tetragonal Mo4Ga20Te (molybdenum gallium telluride) in I4/m, No. 87 by r²SCAN => ΔE_f -0.1 eV atom⁻¹
orthorhombic Zn2Te4O10 in Pnma, No. 62 by r²SCAN => ΔE_f -1.2 eV atom⁻¹
Ba2Ca3Bi2O2 in P-4m2 by GGA-PBEsol => ΔE_f -1.7 eV atom⁻¹
HfH2Te in R-3m by r²SCAN+rVV10 => ΔE_f -0.6 eV atom⁻¹
Sr12Al14O33 in P1 by HSE => ΔE_f -3.1 eV atom⁻¹
orthorhombic Hf3GeO8 in Pmmm, No. 47 by SevenNet-0 (machine-learned potential) => ΔE_f -3.0 eV atom⁻¹
Ga in Fm-3m by r²SCAN+rVV10 => ΔE_f 0.1 eV atom⁻¹
Ti2WB4 in Imm2 by r²SCAN => ΔE_f -0.9 eV atom⁻¹
ErPt2 in Fd-3m by PBE+D3 => ΔE_f -1.1 eV atom⁻¹ [lab value: formation enthalpy = -323.3 kJ/mol (powder, direct synthesis calorimetry)]
monoclinic MgSr2TeO6 in C2/m, No. 12 by OFR2 => ΔE_f -2.4 eV atom⁻¹
monoclinic YPd4Au5 intermetallic in C2/m, No. 12 by r²SCAN => ΔE_f -0.4 eV atom⁻¹
tetragonal KFe2S2 (potassium iron sulfide) in I4/mmm, No. 139 by HSE => ΔE_f -0.1 eV atom⁻¹
cubic BeTe (beryllium telluride) in F-43m, No. 216 by BLYP => ΔE_f -0.5 eV atom⁻¹
tetragonal TaPdPtNi intermetallic in P4/nmm, No. 129, superlattice with 1/1 periodicity by BEEF-vdW => ΔE_f -0.5 eV atom⁻¹
TlAgI2 in I4/mcm by r²SCAN+rVV10 => ΔE_f -0.5 eV atom⁻¹
YScCu2O2S2 in P4mm by r²SCAN+D3(BJ)-ATM => ΔE_f -2.2 eV atom⁻¹
Al7P5As2 in I-4m2 by GGA-PBEsol => ΔE_f -0.5 eV atom⁻¹
Heusler SnMnCo2 by B3LYP => ΔE_f 0.0 eV atom⁻¹ [lab value: formation enthalpy = -62.5 kJ/mol, or -0.162 eV per atom (at 298 K, by direct synthesis calorimetry)]
monoclinic Pd5Al6 intermetallic in C2/m, No. 12 by GGA-PBEsol (remark: doubtful: it relaxed to a cell whose proportions differ from the given one's by over 8%) => ΔE_f -0.8 eV atom⁻¹
hexagonal K2ReH9 (potassium rhenium hydride) in P-62m, No. 189 by GGA-PBEsol => ΔE_f -0.3 eV atom⁻¹
InGeTe3 in R-3 by r²SCAN+rVV10 => ΔE_f -0.3 eV atom⁻¹
monoclinic Ni2IrO5 (nickel iridium oxide) in Pc, No. 7 by r²SCAN+U => ΔE_f -1.0 eV atom⁻¹
triclinic Be7MgGe8N16 in P1, No. 1 by r²SCANh => ΔE_f -0.7 eV atom⁻¹
rhombohedral Mo2V2C3 (molybdenum vanadium carbide) in R3m, No. 160 by PET-OMAD-S (machine-learned potential) => ΔE_f -0.3 eV atom⁻¹